DFT-PBEsol gives Ruddlesden–Popper antiperovskite Li₇O₂Br₃ (remark: without LO-TO splitting) a top zone-centre optical mode of 580 cm-1.
MACE-MPA-0 (machine-learned potential) gives K₂NaNbO₄ (No. 82) (remark: without LO-TO splitting) a top zone-centre optical mode of 753 cm-1.
DFT (r2SCAN) gives Ti₂WIn (No. 123) (remark: without LO-TO splitting) a top zone-centre optical mode of 291 cm-1.
DFT (r2SCAN) gives Co3Si (P63/mmc) (remark: without LO-TO splitting) a top zone-centre optical mode of 373 cm-1.
DFT-PBEsol gives Pb3Zn2Se2Te3 (R3m) (remark: without LO-TO splitting) a top zone-centre optical mode of 188 cm-1.
DFT-PBEsol predicts that BeZn₂STe₂ (No. 186) ((112̄0)-plane biaxial strain: +3%) (remark: without LO-TO splitting) has a top zone-centre optical mode of 547 cm-1.
PET-OMat-S (machine-learned potential) predicts that cubic perovskite BaMoO₃ (No. 221) (-1% axial strain in the [001] direction) (remark: without LO-TO splitting) has a top zone-centre optical mode of 494 cm-1.
DFT (r2SCAN) predicts that Na₂CrO₄ (No. 148) (+1% (0001) biaxial strain, out-of-plane dimension fixed) (remark: without LO-TO splitting) has a top zone-centre optical mode of 969 cm-1.
r²SCAN+U predicts that Fe9Ti7O24 (P1) (remark: without LO-TO splitting) has a top zone-centre optical mode of 719 cm-1.
DFT (r2SCAN) predicts that CuRhS₂ (No. 166) (remark: has imaginary modes; without LO-TO splitting) has a top zone-centre optical mode of 434 cm-1.
r²SCAN+U predicts that TmVO3 (Pnma) (remark: without LO-TO splitting) has a top zone-centre optical mode of 702 cm-1.
DFT (r2SCAN) gives SnS₂ (No. 227) (remark: without LO-TO splitting) a top zone-centre optical mode of 322 cm-1. In experiments on SnS2 (P-3m1), the highest zone-centre phonon is 339 cm⁻¹ (single crystal, room-temperature far-infrared reflectivity).